Simulation summary

Crystal; Space group; Case; Theory; Result; experimental value
triclinic Hf3O8Sn; P-1; temperature: 300; DFT-r2SCAN; lattice thermal conductivity along c at 300 K by the Boltzmann equation in r2SCAN 6.55 W/(m K); -
monoclinic Be2S4Si; P2_1; temperature: 300; r2SCAN+rVV10; lattice thermal conductivity along c at 300 K by the Boltzmann equation in r2SCAN 9.47 W/(m K); -
triclinic Ge5Li2Mg2O13; P-1; temperature: 300; DFT-r2SCAN; lattice thermal conductivity along c at 300 K by the Boltzmann equation in r2SCAN 1.45 W/(m K); -
tetragonal Sb2Zn; P4_12_12; temperature: 300; DFT-r2SCAN; lattice thermal conductivity along c at 300 K by the Boltzmann equation in r2SCAN 5.09 W/(m K); -
triclinic AlNaSn5; P1; temperature: 300; r2SCAN+rVV10; lattice thermal conductivity along c at 300 K by the Boltzmann equation in r2SCAN 1.27 W/(m K); -
tetragonal AlCuN4WZn; I-4; temperature: 300; DFT-r2SCAN; lattice thermal conductivity along c at 300 K by the Boltzmann equation in r2SCAN 12.40 W/(m K); -
2H-WS2; P63/mmc; temperature: 300; r2SCAN+rVV10; "lattice thermal conductivity along c at 300 K by the Boltzmann equation in r2SCAN 1.91 W/(m K); rise in the lattice thermal conductivity in r2SCAN with dispersion forces at 300 K with one isotope of each element 32.9 %"; thermal conductivity 2.9 W/(m K) (along c, 295 K, frequency-domain thermoreflectance)
trigonal SSeZr; P-3m1; temperature: 300; r2SCAN+rVV10; lattice thermal conductivity along c at 300 K by the Boltzmann equation in r2SCAN 1.53 W/(m K); -
Na2MgSc2Te5; P3m1; temperature: 300; r2SCAN+rVV10; lattice thermal conductivity along c at 300 K by the Boltzmann equation in r2SCAN 0.65 W/(m K); -
orthorhombic Cu2SiTe3; Cmc2_1; temperature: 300; r2SCAN+rVV10; lattice thermal conductivity along c at 300 K by the Boltzmann equation in r2SCAN 7.92 W/(m K); -
ε-FeSi; P213; temperature: 300; DFT-r2SCAN; lattice thermal conductivity along c at 300 K by the Boltzmann equation in r2SCAN 28.43 W/(m K); thermal conductivity 10.1 W/(m K) (293 K)
LiNbTeSe; P63mc; temperature: 300; DFT-r2SCAN; lattice thermal conductivity along c at 300 K by the Boltzmann equation in r2SCAN 1.51 W/(m K); -